Laboratory data

IrLu (CsCl type, Pm-3m, Z = 1) | measured | volume of the conventional unit cell 36.93 Å³
C3H5O5N7 (P21, 40 atoms per cell, 90 K, diffraction) | measured | volume of the conventional unit cell 389.6 Å³
Ba2Gd2Si4O13 (C2/c, Z = 4, 293 K, diffraction) | measured | volume of the conventional unit cell 1144 Å³
UTe4Br5 (P-1, 40 atoms per cell, diffraction) | measured | volume of the conventional unit cell 1407 Å³
NiP3 (NiP3 type, Im-3, 32 atoms per cell, XRD) | measured | volume of the conventional unit cell 478.4 Å³
YbPd2Pb (Fm-3m, 16 atoms per cell, polycrystal, powder X-ray diffraction) | measured | volume of the conventional unit cell 304.8 Å³
Sb2S3 (Pnma, Z = 4, 300 K, powder XRD) | measured | volume of the conventional unit cell 487.1 Å³
ZrBe13 (NaZn13 type, Fm-3c, Z = 8) | measured | volume of the conventional unit cell 1020 Å³
CePd2Ga2 (P4/nmm, 10 atoms per cell, polycrystal, 295 K, powder XRD) | measured | volume of the conventional unit cell 192.8 Å³
TlCu2Se2 (I4/mmm, Z = 2) | measured | volume of the conventional unit cell 208.8 Å³
BaO (rocksalt, Fm-3m, Z = 4) | measured | volume of the conventional unit cell 166 Å³
H7WC3NCl4O2 (P212121, Z = 4, 100 K, diffraction) | measured | volume of the conventional unit cell 1018 Å³
LuSe2 (Cu2Sb type, P4/nmm, 6 atoms per cell) | measured | volume of the conventional unit cell 126.2 Å³
MnBe12 (ThMn12 type, I4/mmm, Z = 2) | measured | volume of the conventional unit cell 225.3 Å³
CoHO2 (R-3m, hexagonal axes, 12 atoms per cell, powder XRD) | measured | volume of the conventional unit cell 92.59 Å³
Ca3In2Si3O12 (Ia-3d, Z = 8, diffraction) | measured | volume of the conventional unit cell 1879 Å³
CeTl5Co2N12O24 (Pn-3, Z = 2, diffraction) | measured | volume of the conventional unit cell 1188 Å³
ErOCl (α, PbFCl type, P4/nmm, 6 atoms per cell) | measured | volume of the conventional unit cell 99.06 Å³
U2Fe2Sn (P4/mbm, 10 atoms per cell, diffraction) | measured | volume of the conventional unit cell 183.4 Å³
ErSF (P4/nmm, 6 atoms per cell, diffraction) | measured | volume of the conventional unit cell 95.61 Å³
Si3N4 (α, P31c, 28 atoms per cell, polycrystal, X-ray diffraction) | measured | volume of the conventional unit cell 292 Å³
ZrO2 (cubic fluorite, Fm-3m, Z = 4, high-temperature phase) | measured | volume of the conventional unit cell 134 Å³
Dy3Al2 (Zr3Al2 type, P42/mnm, Z = 4) | measured | volume of the conventional unit cell 502.2 Å³
TlBi (CsCl type (B2), Pm-3m, 2 atoms per cell) | measured | volume of the conventional unit cell 63.52 Å³
K2P2H4O7 (P21/c, Z = 4, 100 K, diffraction) | measured | volume of the conventional unit cell 783.1 Å³
WC (hexagonal, P-6m2, Z = 1) | measured | volume of the conventional unit cell 20.94 Å³
FeTaB (ZrNiAl type, P-62m, 9 atoms per cell, X-ray diffraction) | measured | volume of the conventional unit cell 99.08 Å³
NaCl (Fm-3m, 8 atoms per cell) | measured | volume of the conventional unit cell 179.4 Å³
LiTiO2 (Fd-3m, 64 atoms per cell) | measured | volume of the conventional unit cell 587.6 Å³
BaNa2Si2O6 (P21, 22 atoms per cell, diffraction) | measured | volume of the conventional unit cell 308.5 Å³
SnS2 (CdI2 (brucite) type, one-layer hexagonal, P-3m1, Z = 1, single crystal, 300 K, single-crystal X-ray diffraction) | measured | volume of the conventional unit cell 67.4 Å³
NdAlSi (I41md, 12 atoms per cell, single crystal, 100 K, single-crystal neutron diffraction) | measured | volume of the conventional unit cell 255.3 Å³